vacancy-ordered double perovskite TiCs₂Cl₆
functional: DFT (PBEsol)
calculated min. direct gap: 2.257 eV

InGaSe2 (Pmn21), sheet, 2 layers
functional: PBE+D3
calculated min. direct gap: 1.253 eV

fluorite CdF₂ (Fm-3m, #225), at 6 GPa
functional: GW (G0W0 from PBE)
calculated min. direct gap: 6.377 eV
lab value: CdF2 (Fm-3m) at ambient pressure: smallest direct gap 8.7 eV

zinc-blende GaP (F-43m), at 1 GPa
functional: GW (G0W0 from PBEsol)
calculated min. direct gap: 2.844 eV
lab value: GaP (F-43m) at ambient pressure: smallest direct gap 2.78 eV (E0 end point of the alloy series)